Computed values

We ran WC on CuInSSe (space group I212121) and found that its computed band gap is 0.00 eV. Measurements on CuInSSe (I-42d) find a band gap of 1.25 eV (powder, diffuse reflectance).

We ran r2SCAN+rVV10 on C9H4I2OS2 (space group P21/c) and found that its volume is 16.1 Å³ per atom.

When the NbP(001)/Al(111) interface is calculated with r2SCAN+rVV10, the shortest distance across is 2.65 Å.

When LiNb2Se4 (space group P-3m1) is calculated with DFT-r2SCAN, the density is 5.95 g/cm³, the energy above competing phases is 23 meV/atom, the cohesive energy is 4.65 eV/atom and the states at Fermi level is 0.47 per eV per atom.

We ran DFT-PBEsol on a neutral phosphorus-on-germanium antisite defect (PGe) in CaGePRh2 (space group I4mm) (25-atom cell) and found that its density of states within about 0.4 eV of the Fermi level is 0.509 states/eV per atom.

When Al5AuNi4 (space group P4/mmm) is calculated with DFT-r2SCAN, the interband ε2 (3 eV) is 10 and the interband ε2 (5 eV) is 7.6.

We ran r2SCAN+rVV10 on AgTe5 (space group Cm) and found that its states at the Fermi level per eV per atom of its element (Ag 4d) is 0.086, its states at the Fermi level per eV per atom of its element (Te 5s) is 0.018 and its states at the Fermi level per eV per atom of its element (Te 5p) is 0.41.

We ran DFT-r2SCAN on C13F2Hf3Mo3Zr9 (space group P1) (close pair) (remark: doubtful: the cell, or its vacuum, may be too small for this result) and found that its interaction energy of the pair (negative for attraction) is 1.540 eV.

When As4IrNi3Y2 (space group P-4m2) is calculated with DFT-r2SCAN, the shear modulus is 37.4 GPa, the Young's modulus is 103 GPa, the Poisson ratio is 0.38, the density is 8.57 g/cm³, the hydrostatic bulk modulus is 141 GPa and the universal anisotropy index is 0.73.

We ran r2SCAN+rVV10 on AgBa2NPt (space group P4/mmm) and found that its permittivity at 633 nm (ε1) is -0.27 and its permittivity at 633 nm (ε2) is 6.1.

When Mo5TaW6 (space group Immm) is calculated with DFT-r2SCAN, the permittivity at 633 nm (ε1) is 0.57 and the permittivity at 633 nm (ε2) is 26.

We ran Boltzmann equation in PET-OMat, on a structure that the potential relaxed and DFT didn't on CuGd2RbS4 (space group Cmcm) (temperature: 300) (remark: without scattering by spins) and found that its mean lattice thermal conductivity at 300 K by the Boltzmann equation in a learned potential is 2.49 W/(m K), its lattice thermal conductivity in its best direction at 300 K by the Boltzmann equation in a learned potential is 3.58 W/(m K), its lattice thermal conductivity in its worst direction at 300 K by the Boltzmann equation in a learned potential is 1.94 W/(m K), its ratio of the best direction's lattice thermal conductivity to the worst's at 300 K by the Boltzmann equation in a learned potential is 1.84, its mean lattice thermal conductivity with one isotope of each element at 300 K by the Boltzmann equation in a learned potential is 2.52 W/(m K) and its lattice thermal conductivity along a at 300 K by the Boltzmann equation in a learned potential is 3.58 W/(m K).

When ordered Cs0.75Rb0.25ScS2 (space group R3m) is calculated with WC, the electron effective mass is 0.63 electron masses.

We ran DFT-r2SCAN on Zr6C2NS3 (space group C2/m) and found that its interband ε2 (3 eV) is 11 and its interband ε2 (5 eV) is 8.1.

We ran DFT-r2SCAN on CuIrScY (space group F-43m) and found that its shear modulus is 37.8 GPa, its Young's modulus is 102 GPa, its Poisson ratio is 0.36, its density is 8.73 g/cm³, its hydrostatic bulk modulus is 118 GPa and its universal anisotropy index is 0.01.

When PdTcF6 (space group R-3) is calculated with r2SCAN shifted to the HSE06 gap, the onset of direct absorption at 1 per μm is 3.42 eV, the computed onset above band gap is 0.04 eV, the onset of direct absorption at 10 per μm is 3.56 eV, the direct absorption at 589 nm is 0.00 per μm and the efficiency of an ideal solar cell 0.5 μm thick by direct absorption is 1.6 %.